DFT results

Q: What does r2SCAN shifted to the HSE06 gap give for Na2SrAsH (space group P4/mmm)?
A: The calculated absorption threshold measured from the band-gap energy is 1.04 eV, the E_onset (direct absorption, α = 10/μm) is 2.43 eV, the 589 nm absorption coefficient due to k-conserving transitions is 0.00 per μm and the limiting efficiency of a 0.5-micrometre-thick solar cell based on the direct absorption spectrum is 8.4 %.

Q: What does PBEsol give for BaSiN2 (space group I-42d) (+1.6% biaxial strain in the (110) plane)?
A: The volume per atom is 14 Å^3/atom.
Experiment gives unstrained BaSiN2 (Cmce) a volume of 15.09 Å³/atom (150 K, diffraction).

Task: estimate the r2SCAN+D3(BJ)-ATM result for MgAlY6C2 (space group P4/mmm) (1 + 1 superlattice).
Answer: ΔHf -0.5 eV atom⁻¹

Q: What does r2SCAN+rVV10 with HSE06 band edges give for the Cu(111)/ZrO2(111) (baddeleyite structure) interface?
A: The n-type barrier height is 1.35 eV.
When Cu on ZrO2 is measured, the Schottky barrier for electrons is 3.25 eV (ALD film on (100) Si, internal photoemission).

Q: What does HSE06 with spin–orbit coupling give for BeCdGe2As4 (space group I-4)?
A: The intrinsic a-axis thermopower at 600 K is -264 uV/K, the intrinsic a-axis thermopower at 900 K is -189 uV/K, the Seebeck coefficient Sc of the undoped material at 600 K is -154 uV/K and the Seebeck coefficient Sc of the undoped material at 900 K is -52 uV/K.

Q: What does r2SCAN+rVV10 with HSE06 band edges give for a GaP(111)B/AlAs(111)A stack, fit 3 (remark: not checked against measurements)?
A: The barrier height for holes going from the film to the substrate is 0.05 eV and the barrier height for electrons going from the substrate to the film is 0.28 eV.

Task: estimate the r²SCAN result for Ti3Fe20B6 (space group Fm-3m).
Answer: mean Bader charge on titanium atoms 1.36 e, mean Bader charge on iron atoms 0.08 e and mean Bader charge on boron atoms -0.95 e

Task: estimate the r2SCAN+U result for Fe2CrVO6 (space group R3).
Answer: net magnetic moment μ 0.0 μB per atom

Q: What does r²SCAN give for LaPd4CuZn2 (space group R-3m)?
A: The lightness in the CIE L*a*b* color space is 81, the a* (CIELAB colour) is 0.00, the b* is 8 and the chroma C* is 8.

Q: What does PBEsol give for TaNO (space group I41md) (remark: without LO-TO splitting)?
A: The ω_max(Γ) is 782 cm^-1.
In the lab, TaNO (P21/c) shows a highest zone-centre phonon of 835 cm⁻¹ (powder, Raman at ambient conditions).

Q: What does PET-OMAD-S (machine-learned potential) give for Hf2V3Pt (space group R-3m) (-0.75% uniaxial strain along [0001])?
A: The min. optical phonon freq. at Γ (imag. as negative) is 108.3 cm^-1.

Task: estimate the AM05 result for HfWSi2C4 (space group P3m1).
Answer: ΔHf 0.1 eV atom⁻¹

Task: estimate the r²SCAN result for La3Zn4In2 (space group C2/m).
Answer: La-5d N(EF) per eV per La atom 1.00, La-4f N(EF) per eV per La atom 0.076, Zn-3d N(EF) per eV per Zn atom 0.010, In-5s N(EF) per eV per In atom 0.011 and In-5p N(EF) per eV per In atom 0.35

Task: estimate the r²SCAN result for KBaInF6 (space group P-31c).
Answer: splitting of the top two valence bands 0.00 eV

Q: What does r²SCAN give for BiAs3O6 (space group P212121)?
A: The bulk modulus B0 is 22 GPa.

Q: What does r2SCAN+rVV10 give for the Sc(10-10)/WSe2 monolayer junction (remark: the sheet didn't stay whole)?
A: The unrelaxed separation energy per unit area is 2.35 J/m², the WF of the contact is 3.68 eV and the vacuum level (VL) shift due to the added sheet is 0.624 eV.

Q: What does r²SCAN give for LiAs3O8 (space group C2/m) (remark: without LO-TO splitting)?
A: The ω_max(Γ) is 1010 cm^-1.

Task: estimate the CHGNet 0.3.0 (machine-learned potential) result for AlBNP (space group Pmm2) (remark: doubtful: it relaxed to a cell whose proportions differ from the given one's by over 8%).
Answer: min. optical phonon freq. at Γ (imag. as negative) -567.0 cm^-1

Q: What does r2SCAN+rVV10 give for NiN2S2 (space group C2/m)?
A: The electron effective mass m* is 0.95 mₑ.

Q: What does HSE12s give for V5Pt (space group Cmmm) (remark: without LO-TO splitting)?
A: The ω_max(Γ) is 323 cm^-1.

Q: What does HSE06 with spin–orbit coupling give for electrons in BiRhTeO6 (space group P-31c)?
A: The S (600 K, doping 1e+18 cm⁻³) is -669 uV/K, the S (600 K, doping 1e+19 cm⁻³) is -471 uV/K, the S (600 K, doping 1e+20 cm⁻³) is -277 uV/K and the S (600 K, doping 1e+21 cm⁻³) is -103 uV/K.

Q: What does r²SCAN give for Fe3Co2Pt4 (space group C2/m) (remark: metallic, and in good metals electrons carry most of the heat)?
A: The bulk modulus divided by modulus of rigidity is 2.73, the speed of sound (longitudinal) is 4.70 km s⁻¹, the shear wave velocity is 2.33 km s⁻¹, the average sound speed v_avg is 2.61 km s⁻¹, the θ_Debye is 327 K and the κ_min is 0.92 W/(m·K).

Task: estimate the r2SCAN+SOC result for LaAg3Al(100) (space group I4mm) (6.4 Å film) (remark: doubtful: it includes the strain energy of another functional's geometry).
Answer: surface energy γ 1.0 J/m²

Task: estimate the r2SCAN+rVV10 result for NaAg2SbCl6 (space group R3).
Answer: electric field gradient Vzz at Na 0.13 ×10²¹ V/m², η of the EFG at Na 0.00, magnitude of e²qQ/h at the Na site 0.327 MHz, highest Na NQR frequency 0.163 MHz, electric field gradient Vzz at Sb -0.73 ×10²¹ V/m² and η of the EFG at Sb 0.00